Computed values

When Zr4AuZn3 (Pmm2) is calculated with DFT (r2SCAN) (remark: metallic, and in good metals electrons carry most of the heat), the B/G is 2.61, the longitudinal wave velocity is 4.66 km s⁻¹, the shear-wave speed cs is 2.35 km s⁻¹, the mean sound velocity vm is 2.63 km s⁻¹, the TD is 293 K and the lower limit of lattice thermal conductivity is 0.73 W/(m K). We ran DFT (PBEsol) on In4P3Sb (P-43m) and found that its G_VRH is 27.10 GPa, its modulus of elasticity (Hill average) is 70.40 GPa, its C11 is 82.61 GPa, its C12 is 46.18 GPa, its C44 is 35.37 GPa and its ν (Hill average) is 0.299. We ran PET-MAD-S 1.6 (machine-learned potential) on Cd3Zn3SeSTe4 (P1) (2 + 2 superlattice) and found that its G_VRH is 18.59 GPa, its modulus of elasticity (Hill average) is 49.10 GPa, its ν (Hill average) is 0.320, its longitudinal sound speed in the polycrystalline material is 3.572 km s⁻¹, its shear sound speed (polycrystalline) is 1.837 km s⁻¹ and its Debye temperature from elastic constants is 199.3 K. When Au2CdGeS3Se (Cm) is calculated with optPBE-vdW, the calculated bandgap is 0.29 eV. We ran DFT (r2SCAN) on Nb2O2(Se2O5)(SeO3)2 (Pc) and found that its conduction-band Fröhlich electron–phonon coupling constant is 3.51, its e⁻ polaron binding energy is 270 meV, its Fröhlich polaron coupling constant for holes is 5.02, its binding energy E_pol of a hole polaron is 396 meV and its average ħω_LO is 73 meV. When tetragonal YOF is calculated with r2SCAN+D3(BJ), the atomic volume is 13.2 A^3/atom. When YOF (R-3m) is measured, the volume is 13.10 Å³/atom (diffraction). When chlorine in an interstitial site at the 4H-SiC(0001)/TiN(111) interface (3.05×10¹⁴ cm⁻²) is calculated with hybrid DFT (HSE06) (remark: a lone dopant may differ; an idealized interface; the same calculation in r2SCAN failed its lab check on Si and Ge), the change in n-type Schottky barrier height (doped − undoped) is -1.11 eV. We ran r2SCAN+rVV10 on MgCd2Se2S (Cmc21) and found that its ΔHf is -1.01 eV/atom. When the (001) surface of Zr8C2N3 (C2/m) (ending in Zr over Zr and 2 N) is calculated with DFT (r2SCAN), the work function φ is 3.44 eV. When Ag2CuTaTe4 (P-42m) (temperature: 600, bands: hse06, carriers: holes, doping: 19) is calculated with AMSET without the carriers' screening of phonons (r2SCAN's bands fitted to HSE06's, with spin-orbit coupling), the AMSET thermopower at 600 K for 10¹⁹ cm⁻³ hole doping is 399 uV/K, the AMSET-calculated p-type power factor maximized over carrier concentration at 600 K is 22.5 μW/(cm K²), the AMSET best-axis power factor S²σ at optimal hole doping at 600 K is 24.4 μW/(cm K²), the best-to-worst-axis S²σ ratio at 600 K from AMSET, at the hole concentration that maximises the best-axis S²σ is 1.3 and the figure of merit zT at 600 K and optimal hole doping, using an assumed value of κl is 0.83. We ran MS1 on BaCaMg (I4mm) (under biaxial strain of +2% in the (110) plane, other dimensions fixed) and found that its density of states N(E) averaged over approximately EF ± 0.2 eV is 1.113 states/eV per atom, its average band velocity magnitude at EF is 3.244 10⁵ m/s, its strain-induced change in total energy is 3.382 meV atom⁻¹ and its mean in-plane normal stress in the tension-positive convention is 0.724 GPa. When ZrFe2GeC (Cmcm) is calculated with DFT (r2SCAN), the net magnetic moment μ is 0.00 μ_B/atom. We ran DFT (r2SCAN) on CrPd9Al2 (P4/mmm) and found that its electric field gradient Vzz at Cr is 1.04 ×10²¹ V/m², its Cr-site field-gradient asymmetry parameter is 0.00, its absolute value of eQV_zz/h at the chromium nucleus is 3.78 MHz, its maximum chromium nuclear quadrupole resonance (NQR) frequency is 1.89 MHz, its electric field gradient Vzz at Al is -0.07 ×10²¹ V/m² and its Al-site field-gradient asymmetry parameter is 0.00. When InHfTaO6 (P-31c) (temp. 300 K) is calculated with DFT (r2SCAN), the lattice component of thermal conductivity (κl) is 8.1 W/(m K), the lattice thermal conductivity κl in the absence of isotopic disorder is 8.1 W/(m K), the κL at 100 nm grain size is 4.6 W/(m K), the phonon thermal diffusivity Dph is 3.2 mm²/s, the volumetric specific heat at constant volume is 2.56 MJ/(m³ K) and the heat-capacity-weighted anharmonic linewidth-to-frequency ratio in percent is 2.0. We ran a photovoltaic cell's simulation (drift-diffusion, with HSE06's gap and AMSET on r2SCAN's bands) on PdP2 (C2/c) and found that its photovoltaic efficiency η under lamplight is 2.58 %, its FF under lamp light is 42 %, its short-circuit current per unit incident power under lamp illumination is 478 mA/W and its Voc under lamp light is 0.13 V. When Ba3Sr2Ga2 (C2/m) is calculated with DFT (r2SCAN), the elastic constant C44 is 8.1 GPa, the elastic constant C55 is 7.0 GPa, the elastic constant C66 is 13.7 GPa, the elastic constant C15 is -2.3 GPa, the elastic constant C25 is -0.7 GPa and the elastic constant C35 is 1.4 GPa. We ran HSE06 + SOC on Al0.5625Ga0.4375N/Al0.375Ga0.625N on GaN(0001) and found that its CBO (Al0.375Ga0.625N − Al0.5625Ga0.4375N) is -0.209 eV, its calculated bandgap of Al0.5625Ga0.4375N is 4.217 eV and its calculated bandgap of Al0.375Ga0.625N is 3.881 eV. We ran DFT (r2SCAN) on NdRhSi2 (Cmcm) and found that its electric field gradient Vzz at Rh is 1.23 ×10²¹ V/m² and its Rh-site field-gradient asymmetry parameter is 0.24. We ran hybrid DFT (HSE06) on Ac2MnScO6 (P4/mmm) and found that its largest unsigned sphere-projected magnetic moment among manganese sites is 3.37 Bohr magnetons. We ran HISS on Ti5Ru3 (P4/mmm) and found that its density of states N(E) averaged over approximately EF ± 0.2 eV is 0.516 states/eV per atom. When the neutral V_{Ba} defect (site 2 of 2) in Ba3Ti2PbO9 (Amm2) (30-site supercell, all Δμ = 0 relative to the elemental phases) is calculated with DFT (PBEsol), the E_form is 9.44 eV. When ZnNiPuO6 (C2/c) is calculated with r2SCAN+U, the energy above hull (E_hull) is 126 meV atom⁻¹, the D_calc is 7.63 g/cm^3 and the SOC-corrected formation energy is -1.837 eV/atom. We ran DFT (r2SCAN) on SrRh6Sb4 (P-6m2) and found that its mean Bader basin volume V_Bader of Sr is 17.3 Å^3, its mean Bader basin volume V_Bader of Rh is 18.2 Å^3 and its mean Bader basin volume V_Bader of Sb is 19.1 Å^3. We ran DFT (r2SCAN) on the (100) surface of LaAu2Ag2 (I4/mmm) (8.0 Å film) (remark: doubtful) and found that its density of states N(E) averaged over approximately EF ± 0.2 eV is 0.436 states/eV per atom. We ran r2SCAN+rVV10 on SrHg2In2 (I4/mmm) and found that its D_calc is 8.98 g/cm^3, its signed distance to the hull of all other phases (positive above) is -10 meV atom⁻¹, its cohesive energy per atom is 2.18 eV/atom and its electronic density of states at the Fermi level N(EF) is 0.38 per eV per atom. When NdNi2Sb2 (I4/mmm) is calculated with r2SCAN, for the best-conducting or the mean polarisation (remark: above a zero of ε1 at 2.49 eV that is too damped to count), the energy of the first plasmon for the polarisation of highest conductivity or averaged over polarisations is 15.51 eV. When SrMg5Sb4 (P-3m1) is calculated with DFT (r2SCAN), the atomic volume is 28.3 A^3/atom. When Ir4Ni2Pd3 (Immm) is calculated with PBEsol+DMFT, the largest local d moment surviving at long times in the paramagnet is 0.239 Bohr magnetons, the max. instantaneous d moment is 1.056 Bohr magnetons and the quasiparticle mass enhancement is 1.260. When the N_{S} defect in Cd4BeS5 (I-4) (Wyckoff site 8g, x = 0.08, y = 0.82, z = 0.79, growth conditions minimizing the defect's E_form) is calculated with r2SCAN with HSE06 band edges (remark: further charges may be stable), the E_form (EF at midgap) is 2.93 eV. We ran r2SCAN+rVV10 on Pb2PtBr8 (C2/m) and found that its mean Bader basin volume V_Bader of Pb is 25.1 Å^3, its mean Bader basin volume V_Bader of Pt is 16.1 Å^3 and its mean Bader basin volume V_Bader of Br is 35.1 Å^3. When SrCoSi (P4/nmm) is calculated with r2SCAN+rVV10, the density of states N(E) averaged over approximately EF ± 0.2 eV is 0.501 states/eV per atom. We ran DFT (r2SCAN) on Zn5Ga (Amm2) and found that its Zn 3d contribution to N(EF) in states per eV per Zn atom is 0.007, its Ga 4s contribution to N(EF) in states per eV per Ga atom is 0.13 and its Ga 4p contribution to N(EF) in states per eV per Ga atom is 0.28.